First-principles data

compound, space group, system, method, remark, result, lab value
NaSc3(H2PO3)6(HPO3)2, P-1, -, DFT-r2SCAN, -, bulk modulus 30 GPa, -
BaSr2MnS4, Cmcm, -, r2SCAN+rVV10, -, bandgap pressure coefficient α_P -56.1 meV/GPa; computed ∂E_g/∂(ln V) 2.80 eV; computed dE_g^dir/d ln V 2.80 eV; logarithmic volume derivative of the magnetic moment 0.09; inverse volume compressibility 50.0 GPa, -
SnHg3Se4, I4/mmm, -, DFT-r2SCAN, -, ρ_calc 8.845 g/cm^3; mean NN distance 2.884 Å; lattice parameter a 5.785 Å; c 11.63 Å; mean distance between the mercury site and the 6 closest atoms 2.902 Å, -
Mo3B2, P4/mbm, at a temperature of 300 K, DFT-r2SCAN, -, cubic anharmonic force as a percentage of the harmonic force at classical thermal displacements 11; four-phonon percentage of the total scattering rate of heat-carrying phonons 4; percent of lattice heat conduction due to interband phonon tunneling 0.00, -
Mn3Fe4, I4/mmm, "(001) surface, 9.8 Å thick film", PET-OMat-S (machine-learned potential), -, surface energy per unit area 2.32 J/m², -
K3LuCl6, R-3, -, DFT-HSE06, -, computed E_g^dir 6.67 eV; computed E_gap with SO coupling 6.64 eV, -
4H-SiC, -, (S_C–C_i) defect complex, DFT-HSE06, S_C–C_i(-1) has rearranged away from the named sites, binding energy (energy cost of separating the pair) for E_F at the CBM 2.07 eV, -
chalcopyrite CuAlTe2 (001) with a tetragonal CuMnAs (001) overlayer, -, -, r2SCAN+rVV10, -, shortest distance across the interface 2.41 Å; interface dipole potential step ΔV -0.95 eV, -
AlSiSe3, P-31m, electrons, HSE06+SOC, -, maximum PF/τ at room temperature with a Seebeck coefficient of at least 100 μV/K in magnitude 1.8 ×10¹⁰ W/(m K² s); maximum PF/τ at 600 K with a Seebeck coefficient of at least 100 μV/K in magnitude 49 ×10¹⁰ W/(m K² s), -
Rb2Co3Ni6In6Sn5, R-3m, -, r2SCAN+rVV10, -, elongation ratio of the Wulff shape 1; flatness of the Wulff polyhedron 5.5; fraction of the Wulff shape covered by the predominant {hkl} family 75 %; surface energy weighted by Wulff facet area fractions 0.39 J/m²; E_f of a 5 nm nanoparticle -0.067 eV atom⁻¹; degree of sphericity of the equilibrium crystal habit 0.59, -
SrNi2As2, I4/mmm, "biaxial ε_∥ = +3%, (100) plane", DFT-HSE06, without LO-TO splitting, highest Γ-point phonon frequency 233 1/cm, -
Ba7BiS5, Cmcm, -, r2SCAN+rVV10, -, g(E_F) 0.19 per eV per atom, -
Ti2Ni9Ge, P4/mmm, -, DFT-r2SCAN, -, distance between the nearest nickel and germanium atoms 2.50 Å; d_NN(Ni–Ni) 2.50 Å; distance between the nearest titanium and nickel atoms 2.52 Å, -
ScZrPTe, R3m, -, DFT-r2SCAN, -, N_3d(E_F) of Sc in states/(eV·Sc atom) 0.23; N_4d(E_F) of Zr in states/(eV·Zr atom) 0.39; N_3p(E_F) of P in states/(eV·P atom) 0.018; N_5s(E_F) of Te in states/(eV·Te atom) 0.002; N_5p(E_F) of Te in states/(eV·Te atom) 0.025, -
Na2Ti2Si2O9, Pbcn, -, r2SCAN shifted to the HSE06 gap, -, refractive index along the a axis at 589 nm 1.92; index of refraction along b at a wavelength of 589 nm 1.94; refractive index n in the crystallographic c direction at λ = 589 nm 1.87, "refractive index 2.01 (ramsayite, at 589 nm, single listed index), refractive index 2.01 (lorenzenite, at 589 nm)"
Li2Ba6Pb3(P4O13)2(P2O7)2, P-1, -, r2SCAN shifted to the HSE06 gap+SOC, -, "real part of the refractive index at 589 nm with the electric field 28° off the b axis 1.72; refractive index (589 nm, 36° from c) 1.73; refractive index for 589 nm light polarised at an angle of 47° to the a-axis 1.74", -
AsSe2, C2, -, DFT-HSE06, -, computed E_g^dir 1.89 eV, -
Cu2NiO2, C2/c, -, DFT-r2SCAN, -, ΔE_f -0.62 eV atom⁻¹, -
H, Pa-3, pressure: 1 GPa, rVV10, without LO-TO splitting, highest Γ-point phonon frequency 4345 1/cm, H2 (P63/mmc) at ambient pressure: highest zone-centre phonon 4150 cm⁻¹ (coherent Raman spectroscopy of the Q1(0) vibron)
La4Ni6Au2SiGe7, I-42m, +1% biaxial strain in the (001) plane, DFT-r2SCAN, -, N(E) within ~0.4 eV of E_F 0.533 states/eV per atom; strain energy per atom 1.776 meV atom⁻¹; mean biaxial stress (tension positive) 1.583 GPa, -
Cd2MnPuO6, R-3, -, r2SCAN+U, -, depth of the opposite-spin VBM below the overall VBM 0.96 eV; E_CBM(opposite spin) − E_CBM 0.83 eV, -
half-Heusler HoAuSn (100) with an orthorhombic Ba2ZnAs2 (010) overlayer, -, -, r2SCAN+rVV10, -, work of separation 1.25 J/m²; shortest distance across the interface 2.86 Å; interface dipole potential step ΔV -1.92 eV, -
Ba8SrMg2, C2/m, -, DFT-r2SCAN, -, J_s 0.021 T; electron spin polarisation at ε_F 21 %, -
BaAg2SiTe3Se, P1, -, r2SCAN+rVV10, -, electron effective mass m* 0.40 m₀, -